Simulation summary

Task: estimate the r2SCAN result for TaNbP2 (P-6m2).
Answer: elastic tensor component C13 150.4 GPa, elastic tensor component C33 432.7 GPa, elastic tensor component C44 195.5 GPa, Voigt-Reuss-Hill Poisson ratio ν_VRH 0.241, longitudinal wave velocity of the polycrystalline aggregate 6.491 km s⁻¹ and transverse sound velocity vt of the polycrystalline aggregate 3.791 km s⁻¹

Q: What does PBEsol give for Al₂C₂Ca (P-3m1, No. 164)?
A: The elastic tensor component C13 is 48.99 GPa, the elastic tensor component C33 is 244.6 GPa, the elastic tensor component C44 is 108.6 GPa, the Voigt-Reuss-Hill Poisson ratio ν_VRH is 0.165, the longitudinal wave velocity of the polycrystalline aggregate is 9.579 km s⁻¹ and the transverse sound velocity vt of the polycrystalline aggregate is 6.069 km s⁻¹.

Q: What does PBE+D3(BJ) give for berndtite (S₂Sn) (P-3m1, No. 164)?
A: The elastic tensor component C13 is 13.68 GPa, the elastic tensor component C33 is 29.82 GPa, the elastic tensor component C44 is 11.32 GPa and the Voigt-Reuss-Hill Poisson ratio ν_VRH is 0.233.
In the lab, it shows a C33 of 39 GPa (2H (also labelled 1T), trigonal berndtite, single crystal, 295 K, rho*v_L^2 from time-domain Brillouin scattering velocity).

Q: What does r2SCAN give for AgCuRu (P3m1, No. 156)?
A: The elastic tensor component C13 is 103.7 GPa, the elastic tensor component C33 is 264.9 GPa, the elastic tensor component C44 is 49.98 GPa, the orientationally averaged unscreened plasma frequency is 6.189 eV, the basal-plane Drude plasma energy ħω_p is 6.834 eV and the Drude plasma energy ħω_p along the c axis is 4.640 eV.

Q: What does LDA give for stishovite (O₂Si)?
A: The elastic tensor component C13 is 192.4 GPa, the elastic tensor component C33 is 743.0 GPa, the elastic tensor component C44 is 252.4 GPa, the Voigt-Reuss-Hill Poisson ratio ν_VRH is 0.215, the longitudinal wave velocity of the polycrystalline aggregate is 11.87 km s⁻¹ and the transverse sound velocity vt of the polycrystalline aggregate is 7.151 km s⁻¹.
Experiment gives O2Si (P42/mnm) a C13 of 203 GPa (stishovite (rutile structure), 298 K), a C33 of 775 GPa (stishovite, Brillouin scattering), a C44 of 252 GPa (stishovite (rutile structure), 298 K), a Poisson's ratio of 0.217 (stishovite, 298 K, isotropic aggregate average from single-crystal elastic constants), a longitudinal speed of sound of 11.78 km/s (polycrystal, ultrasonic) and a transverse speed of sound of 7.405 km/s (stishovite, single crystal, 298 K, Hill average from single-crystal constants, Brillouin scattering).

Q: What does PBE+D3 give for O₂Rb (I4/mmm, No. 139)?
A: The elastic tensor component C13 is 4.43 GPa, the elastic tensor component C33 is 49.97 GPa, the elastic tensor component C44 is 2.68 GPa and the Voigt-Reuss-Hill Poisson ratio ν_VRH is 0.327.

Task: estimate the LDA result for AlN₂Ti (P4/mmm, No. 123).
Answer: elastic tensor component C13 163.0 GPa, elastic tensor component C33 493.3 GPa, elastic tensor component C44 202.4 GPa, Voigt-Reuss-Hill Poisson ratio ν_VRH 0.215, longitudinal wave velocity of the polycrystalline aggregate 10.73 km s⁻¹ and transverse sound velocity vt of the polycrystalline aggregate 6.470 km s⁻¹

Q: What does PBEsol give for Ag₂CuRu (P3m1, No. 156)?
A: The elastic tensor component C13 is 100.6 GPa, the elastic tensor component C33 is 259.1 GPa, the elastic tensor component C44 is 40.16 GPa, the orientationally averaged unscreened plasma frequency is 5.982 eV, the basal-plane Drude plasma energy ħω_p is 6.362 eV and the Drude plasma energy ħω_p along the c axis is 5.140 eV.

Task: estimate the PBEsol result for AlN₂Y (P3m1, No. 156).
Answer: elastic tensor component C13 113.8 GPa, elastic tensor component C33 203.6 GPa, elastic tensor component C44 35.06 GPa, Voigt-Reuss-Hill Poisson ratio ν_VRH 0.361, longitudinal wave velocity of the polycrystalline aggregate 6.772 km s⁻¹ and transverse sound velocity vt of the polycrystalline aggregate 3.159 km s⁻¹

Task: estimate the PBEsol result for TiH2 (I4/mmm) (on the lattice of HfH2).
Answer: elastic tensor component C13 28.25 GPa, elastic tensor component C33 115.8 GPa, elastic tensor component C44 31.08 GPa, Voigt-Reuss-Hill Poisson ratio ν_VRH 0.249, longitudinal wave velocity of the polycrystalline aggregate 5.898 km s⁻¹ and transverse sound velocity vt of the polycrystalline aggregate 3.410 km s⁻¹

Q: What does r2SCAN give for C₂NbSi (P3m1, No. 156)?
A: The elastic tensor component C13 is 114.8 GPa, the elastic tensor component C33 is 375.9 GPa, the elastic tensor component C44 is 66.22 GPa, the orientationally averaged unscreened plasma frequency is 3.930 eV, the basal-plane Drude plasma energy ħω_p is 3.791 eV and the Drude plasma energy ħω_p along the c axis is 4.194 eV.

Task: estimate the LDA result for LiTe₂Y (R-3m, No. 166).
Answer: elastic tensor component C13 23.28 GPa, elastic tensor component C33 62.55 GPa, elastic tensor component C44 20.79 GPa, Voigt-Reuss-Hill Poisson ratio ν_VRH 0.251, longitudinal wave velocity of the polycrystalline aggregate 3.604 km s⁻¹ and transverse sound velocity vt of the polycrystalline aggregate 2.077 km s⁻¹

Q: What does r2SCAN give for AlRu (P6₃/mmc, No. 194) (on the lattice of AlCu)?
A: The elastic tensor component C13 is 163.2 GPa, the elastic tensor component C33 is 398.7 GPa, the elastic tensor component C44 is 108.4 GPa, the Voigt-Reuss-Hill Poisson ratio ν_VRH is 0.299, the longitudinal wave velocity of the polycrystalline aggregate is 7.145 km s⁻¹ and the transverse sound velocity vt of the polycrystalline aggregate is 3.826 km s⁻¹.
In experiments on unstrained AlRu (Pm-3m), the Poisson's ratio is 0.28 (polycrystal, experimental column of Table 8).

Task: estimate the PBEsol result for HfZrC (R3m).
Answer: elastic tensor component C13 70.93 GPa, elastic tensor component C33 227.9 GPa, elastic tensor component C44 50.75 GPa, orientationally averaged unscreened plasma frequency 3.948 eV, basal-plane Drude plasma energy ħω_p 4.212 eV and Drude plasma energy ħω_p along the c axis 3.359 eV

Task: estimate the PBEsol result for GaInN₃Sc (P3m1, No. 156).
Answer: elastic tensor component C13 101.0 GPa, elastic tensor component C33 398.2 GPa, elastic tensor component C44 94.89 GPa, Voigt-Reuss-Hill Poisson ratio ν_VRH 0.278, longitudinal wave velocity of the polycrystalline aggregate 7.120 km s⁻¹ and transverse sound velocity vt of the polycrystalline aggregate 3.948 km s⁻¹

Q: What does LDA give for NbP (P-6m2, No. 187)?
A: The elastic tensor component C13 is 164.0 GPa, the elastic tensor component C33 is 424.8 GPa, the elastic tensor component C44 is 203.9 GPa, the Voigt-Reuss-Hill Poisson ratio ν_VRH is 0.253, the longitudinal wave velocity of the polycrystalline aggregate is 7.427 km s⁻¹ and the transverse sound velocity vt of the polycrystalline aggregate is 4.274 km s⁻¹.

Q: What does r2SCAN give for NaPb (P4/mmm)?
A: The elastic tensor component C13 is 16.10 GPa, the elastic tensor component C33 is 43.74 GPa, the elastic tensor component C44 is 14.37 GPa, the Voigt-Reuss-Hill Poisson ratio ν_VRH is 0.270, the longitudinal wave velocity of the polycrystalline aggregate is 2.669 km s⁻¹ and the transverse sound velocity vt of the polycrystalline aggregate is 1.499 km s⁻¹.

Task: estimate the r2SCAN result for BGaP₂ (R3m, No. 160).
Answer: elastic tensor component C13 49.88 GPa, elastic tensor component C33 292.2 GPa, elastic tensor component C44 78.46 GPa, Voigt-Reuss-Hill Poisson ratio ν_VRH 0.201, empirical-model Hv 12.80 GPa and longitudinal wave velocity of the polycrystalline aggregate 7.783 km s⁻¹

Task: estimate the PBEsol result for hcp Li.
Answer: elastic tensor component C13 6.00 GPa, elastic tensor component C33 30.13 GPa, elastic tensor component C44 4.86 GPa and longitudinal wave velocity of the polycrystalline aggregate 5.866 km s⁻¹
As measured, Li (bcc, Im-3m) has a longitudinal speed of sound of 6030 m/s, or 6.03 km/s (293 K).

Q: What does PBEsol give for AsBGaSb (R3m, No. 160)?
A: The elastic tensor component C13 is 33.66 GPa, the elastic tensor component C33 is 192.3 GPa, the elastic tensor component C44 is 48.89 GPa, the Voigt-Reuss-Hill Poisson ratio ν_VRH is 0.216, the empirical-model Hv is 8.800 GPa and the longitudinal wave velocity of the polycrystalline aggregate is 5.321 km s⁻¹.

Q: What does PBEsol give for D022 Al₃Ti?
A: The elastic tensor component C13 is 48.46 GPa, the elastic tensor component C33 is 227.0 GPa, the elastic tensor component C44 is 98.02 GPa, the Voigt-Reuss-Hill Poisson ratio ν_VRH is 0.176, the longitudinal wave velocity of the polycrystalline aggregate is 8.261 km s⁻¹ and the transverse sound velocity vt of the polycrystalline aggregate is 5.179 km s⁻¹.
When Al3Ti (I4/mmm) is measured, the C13 is 45.5 GPa (tetragonal, single crystal), the C33 is 217.5 GPa (tetragonal, single crystal), the C44 is 92 GPa (tetragonal, single crystal) and the Poisson's ratio is 0.196 (ultrasonic pulse echo).

Q: What does LDA give for KPSn (P6₃mc, No. 186)?
A: The elastic tensor component C13 is 19.03 GPa, the elastic tensor component C33 is 51.26 GPa, the elastic tensor component C44 is 20.13 GPa, the Voigt-Reuss-Hill Poisson ratio ν_VRH is 0.240, the longitudinal wave velocity of the polycrystalline aggregate is 4.129 km s⁻¹ and the transverse sound velocity vt of the polycrystalline aggregate is 2.414 km s⁻¹.

Q: What does PBEsol give for CaMgO₂ (R-3m, No. 166)?
A: The elastic tensor component C13 is 68.02 GPa, the elastic tensor component C33 is 274.8 GPa, the elastic tensor component C44 is 89.77 GPa, the Voigt-Reuss-Hill Poisson ratio ν_VRH is 0.231, the longitudinal wave velocity of the polycrystalline aggregate is 8.420 km s⁻¹ and the transverse sound velocity vt of the polycrystalline aggregate is 4.978 km s⁻¹.

Q: What does PBEsol give for tetragonal O₃PbTi?
A: The elastic tensor component C13 is 75.51 GPa, the elastic tensor component C33 is 52.12 GPa, the elastic tensor component C44 is 56.53 GPa, the Voigt-Reuss-Hill Poisson ratio ν_VRH is 0.259, the longitudinal wave velocity of the polycrystalline aggregate is 4.246 km s⁻¹ and the transverse sound velocity vt of the polycrystalline aggregate is 2.421 km s⁻¹.
Experiment gives it a C13 of 70 GPa (tetragonal), a C33 of 66 GPa (tetragonal), a C44 of 65 GPa (single crystal, Brillouin scattering) and a Poisson's ratio of 0.2 (tetragonal perovskite).

Task: estimate the PBEsol result for ordered ZnS₀.₅Te₀.₅ (P-4m2, No. 115) (+2.4% biaxial strain in the (001) plane).
Answer: elastic tensor component C13 46.29 GPa, elastic tensor component C33 71.90 GPa, elastic tensor component C44 36.43 GPa, E(ε) − E(0) 5.645 meV/atom, ⟨σ∥⟩ (tension positive) 1.767 GPa and Voigt-Reuss-Hill Poisson ratio ν_VRH 0.294

Q: What does PBEsol give for ordered Cd₀.₅Mg₀.₅S₀.₅Se₀.₅ (R3m, No. 160)?
A: The elastic tensor component C13 is 37.91 GPa, the elastic tensor component C33 is 85.11 GPa, the elastic tensor component C44 is 13.93 GPa, the Voigt-Reuss-Hill Poisson ratio ν_VRH is 0.364, the longitudinal wave velocity of the polycrystalline aggregate is 4.327 km s⁻¹ and the transverse sound velocity vt of the polycrystalline aggregate is 2.001 km s⁻¹.

Q: What does r2SCAN give for C₂HfNb (P4/mmm, No. 123)?
A: The elastic tensor component C13 is 122.6 GPa, the elastic tensor component C33 is 595.6 GPa, the elastic tensor component C44 is 190.6 GPa, the orientationally averaged unscreened plasma frequency is 6.179 eV, the basal-plane Drude plasma energy ħω_p is 5.932 eV and the Drude plasma energy ħω_p along the c axis is 6.645 eV.

Task: estimate the r2SCAN result for TaTiW₂ (P4/mmm, No. 123).
Answer: elastic tensor component C13 189.9 GPa, elastic tensor component C33 312.0 GPa, elastic tensor component C44 66.80 GPa, orientationally averaged unscreened plasma frequency 7.944 eV, basal-plane Drude plasma energy ħω_p 7.868 eV and Drude plasma energy ħω_p along the c axis 8.095 eV

Task: estimate the PBEsol result for ordered Sc₀.₅Ga₀.₅N (P3m1, No. 156).
Answer: elastic tensor component C13 119.6 GPa, elastic tensor component C33 192.8 GPa, elastic tensor component C44 54.17 GPa, Voigt-Reuss-Hill Poisson ratio ν_VRH 0.336, longitudinal wave velocity of the polycrystalline aggregate 7.111 km s⁻¹ and transverse sound velocity vt of the polycrystalline aggregate 3.537 km s⁻¹

Task: estimate the PBE result for CoGa₂Ru (P4/mmm, No. 123).
Answer: elastic tensor component C13 146.7 GPa, elastic tensor component C33 292.1 GPa, elastic tensor component C44 99.33 GPa, Voigt-Reuss-Hill Poisson ratio ν_VRH 0.303, longitudinal wave velocity of the polycrystalline aggregate 5.671 km s⁻¹ and transverse sound velocity vt of the polycrystalline aggregate 3.016 km s⁻¹

Task: estimate the PBEsol result for BGaPSb (P3m1, No. 156).
Answer: elastic tensor component C13 27.06 GPa, elastic tensor component C33 236.8 GPa, elastic tensor component C44 47.70 GPa, Voigt-Reuss-Hill Poisson ratio ν_VRH 0.213, empirical-model Hv 9.892 GPa and longitudinal wave velocity of the polycrystalline aggregate 5.925 km s⁻¹

Task: estimate the PBEsol result for MoNbSi (P3m1, No. 156).
Answer: elastic tensor component C13 176.8 GPa, elastic tensor component C33 258.9 GPa, elastic tensor component C44 63.18 GPa, orientationally averaged unscreened plasma frequency 5.987 eV, basal-plane Drude plasma energy ħω_p 6.059 eV and Drude plasma energy ħω_p along the c axis 5.840 eV